Calculated properties

| Crystal | Space group | Case | Functional | Remark | Computed E_g^dir [eV] | measured |
|---|---|---|---|---|---|---|
| tetragonal zirconia | P42/nmc | +2% biaxial strain in the (001) plane | HSE06@PBE | - | 5.768 | ZrO2 (tetragonal, P42/nmc): smallest direct gap 5.87 eV (film, nanostructure, 5 nm layers in Al2O3 nanolaminate, Al2O3 absorption subtracted, optical transmission and reflection) |
| Al4PSb3 | R3m | - | PBEsol | - | 0.249 | - |
| zincblende zinc sulfide | - | +3% uniaxial strain along [001], other dimensions held | GW (G0W0@PBE) | - | 3.177 | unstrained ZnS (sphalerite, F-43m): band gap 3.6 eV |
| tetragonal germanium disulfide | I-42d | on the lattice of GeSe2 | HSE06@PBE | - | 3.546 | - |
| α-lithium oxide | - | +2% biaxial strain in the (001) plane | GW (G0W0@PBE) | - | 7.501 | - |
| cubic zinc germanate | Fd-3m | on the lattice of Zn2SnO4 | PBE | - | 0.676 | unstrained Zn2GeO4 (R-3): band gap 4.68 eV |
| Li3As | P63/mmc | +2% uniaxial strain along [0001] | mBJ | - | 2.441 | - |
| rhombohedral RbLuS2 (rubidium lutetium sulfide) | R-3m | - | HSE06@PBE | - | 4.163 | - |
| GeO2 | Cc | - | HSE06@PBE | - | 5.494 | GeO2 (rutile, P42/mnm): band gap 4.68 eV |
| rock-salt BaS | Fm-3m | +2% biaxial strain in the (001) plane | HSE06@PBE | - | 3.179 | unstrained BaS (NaCl structure, Fm-3m): smallest direct gap 3.94 eV (2 K, at X) |
| B2AsBi | P-4m2 | - | HSE03 | - | 1.150 | - |
| tetragonal LiBeAs (lithium beryllium arsenide) | P4/nmm | on the lattice of LiBeP | GW (G0W0@PBE) | - | 2.017 | - |
| Li2ZrN2 | P-3m1 | +1.6% biaxial strain in the (0001) plane, other dimensions held | r²SCAN | - | 2.887 | - |
| trigonal MgCd2ZnS4 (magnesium cadmium zinc sulfide) | P3m1 | +2% uniaxial strain along [1-100] | HSE06@PBE | - | 2.417 | - |
| antifluorite sodium telluride | - | -1.6% uniaxial strain along [110] | PBEsol | - | 1.998 | - |
| CuAu-ordered GaAlAs2 | P-4m2 | -1.2% biaxial strain in the (110) plane | HSE06 | - | 1.914 | - |
| CuAlTe2 | R-3m | - | PBE | - | 0.993 | CuAlTe2 (I-42d): band gap 2.06 eV (approximate) |
| trigonal Ga2InP3 (gallium indium phosphide) | P3m1 | - | GW (G0W0@PBE) | - | 1.720 | - |
| orthorhombic WMo3S8 (tungsten molybdenum sulfide) | Pmm2 | +1.6% biaxial strain in the (001) plane | HSE06@PBE | - | 1.999 | - |
| cubic cadmium selenide | F-43m | - | GW (G0W0@PBE) | - | 1.289 | band gap 1.7 eV (zincblende, 300 K) |
| tetragonal KInSe2 (potassium indium selenide) | I4/mcm | - | LDA | - | 1.746 | KInSe2 (C2/c): optical gap 2.71 eV (at an unstated temperature, from a Tauc plot of absorption, on a film) |
| epsilon-iron monosilicide | - | - | HSE06 | doubtful: the step to a band edge, which was taken from another method's bands, may not hold here | 1.457 | smallest direct gap 0.07 eV (cubic FeSi (B20), single crystal, 7 K, spectroscopic ellipsometry) |
| ZrTiN2O | Cc | -2% biaxial strain in the (001) plane | LDA | - | 1.842 | - |
| monoclinic Li2LaBiS4 (lithium lanthanum bismuth sulfide) | C2/m | - | GW (G0W0@PBEsol) | - | 3.128 | - |